First-principles data

| Compound | Space group | Theory | Remark | Result | expt. |
|---|---|---|---|---|---|
| VO2(M1) | P21/c | r2SCAN+U | - | theoretical least direct gap 0.73 eV | - |
| CdH₂S₂O₈ | P2₁/c | HSE06 | - | theoretical least direct gap 6.47 eV; theoretical band gap with spin-orbit coupling 6.47 eV | - |
| calcium arsenide (Ca₅As₄) | Cmce | HSE06 | - | theoretical least direct gap 1.26 eV; theoretical band gap with spin-orbit coupling 0.79 eV | - |
| NS₂AsF₆ | C2/m | HSE06 | - | theoretical least direct gap 3.36 eV; theoretical band gap with spin-orbit coupling 3.33 eV | - |
| Ni3TeO6 | P21/c | HSE06 | - | theoretical least direct gap 3.48 eV; theoretical band gap with spin-orbit coupling 3.48 eV | Ni3TeO6 (R3): optical gap 2.6 eV (roughly, the onset of strong interband transitions, at 4.2 and 300 K, from optical transmittance, on a single crystal) |
| CdCuAgSiSe₄ | I-4 | HSE06 | - | theoretical least direct gap 1.72 eV; theoretical band gap with spin-orbit coupling 1.67 eV | - |
| Ba3TiO5 | I4/mcm | HSE06 | - | theoretical least direct gap 4.17 eV | - |
| LiICl₄ | P2₁/c | HSE06 | - | theoretical least direct gap 3.29 eV; theoretical band gap with spin-orbit coupling 3.14 eV; theoretical least direct gap with spin-orbit coupling 3.27 eV | - |
| strontium magnesium tantalum oxide (Sr₃MgTa₂O₉) | P-3m1 | HSE06 | - | theoretical least direct gap 5.12 eV; theoretical band gap with spin-orbit coupling 4.80 eV; theoretical least direct gap with spin-orbit coupling 5.06 eV | - |
| brucite-type NiO₂H₂ | - | HSE06 | - | theoretical least direct gap 4.87 eV | optical gap 3.7 eV (approximate, p-type, discharged electrode material, optical absorption) |
| Ba₆SeS₅ | C2/m | r2SCAN+rVV10 | - | theoretical least direct gap 2.57 eV | - |
| C₁₁H₁₃NO | P2₁ | r2SCAN+rVV10 | - | theoretical least direct gap 3.56 eV | - |
| lithium thallium uranium selenide (LiTl₂USe₄) | P2/m | HSE06 | - | theoretical least direct gap 1.51 eV | - |
| beta-SbO₂ | C2/c | GW (G0W0@r2SCAN) | - | theoretical least direct gap 4.22 eV; quasiparticle weight at valence top 0.79; quasiparticle weight at conduction bottom 0.82; theoretical band gap with spin-orbit coupling 4.12 eV; theoretical least direct gap with spin-orbit coupling 4.21 eV | SbO2 (phase not stated): optical gap 2.95 eV (UV spectroscopy); SbO2 (Pna21): band gap 3.26 eV (powder, UV-vis absorption at room temperature) |
| potassium manganese tin chloride (K₃Mn₂SnCl₉) | P-3m1 | r2SCAN+U+rVV10 | - | theoretical least direct gap 3.36 eV; theoretical band gap with spin-orbit coupling 3.16 eV | - |
| inverse spinel Fe₃O₄ | - | HSE06+D3 | D3 may have made this false | theoretical least direct gap 0.94 eV | - |
| NaBeN | P63/mmc | HSE06 | - | theoretical least direct gap 2.28 eV | - |
| calcite LuBO₃ | R-3c | HSE06 | - | theoretical least direct gap 7.35 eV | - |
| Mo₂WSe₂S₄ | P3m1 | HSE06 | - | theoretical least direct gap 1.21 eV; theoretical band gap with spin-orbit coupling 1.08 eV; theoretical least direct gap with spin-orbit coupling 1.08 eV | - |
| C12H6F2N2O4Zn | Fdd2 | HSE06 | - | theoretical least direct gap 4.61 eV; theoretical band gap with spin-orbit coupling 4.61 eV | - |
| farringtonite Mg₃P₂O₈ | P2₁/c | LDA | - | theoretical least direct gap 5.28 eV | - |
| Be2V2O7 | C2/c | HSE06 | - | theoretical least direct gap 4.44 eV; theoretical band gap with spin-orbit coupling 4.39 eV | - |
| Li2MgSnSe4 | I-4 | HSE06 | - | theoretical least direct gap 2.81 eV; theoretical band gap with spin-orbit coupling 2.69 eV | Li2MgSnSe4 (orthorhombic diamond-like, Pmn21): band gap 2.62 eV (powder, 300 K, UV-vis-NIR diffuse reflectance) |
| Al2TeS5 | C2/m | r2SCAN+rVV10 | - | theoretical least direct gap 1.53 eV | - |
| yttrium rhodium oxide (YRhO₃) | Pnma | HSE06 | - | theoretical least direct gap 2.68 eV; density 7.06 g/cm³; energy above competing phases -53 meV/atom | - |
| La₂O₂Se | P-3m1 | HSE06 | - | theoretical least direct gap 3.62 eV; theoretical band gap with spin-orbit coupling 3.24 eV | - |
| lithium cadmium iron fluoride (Li₂CdFeF₆) | P1 | HSE06 | - | theoretical least direct gap 2.79 eV | - |
| FeHP2O7 | P21/c | HSE06 | - | theoretical least direct gap 4.03 eV | - |
| Bi2ZnB2O7 | Pba2 | B3LYP | - | theoretical least direct gap 4.36 eV | - |
| zinc selenide (Zn₆Se₇) | C2/c | HSE06 | - | theoretical least direct gap 2.22 eV | - |
| CdRhIO6 | P-31c | HSE06 | - | theoretical least direct gap 2.61 eV; theoretical band gap with spin-orbit coupling 2.35 eV; theoretical least direct gap with spin-orbit coupling 2.58 eV | - |
| silver manganese neptunium sulfide (Ag₂Mn₂NpS₆) | C2/m | HSE06 | - | theoretical least direct gap 0.44 eV | - |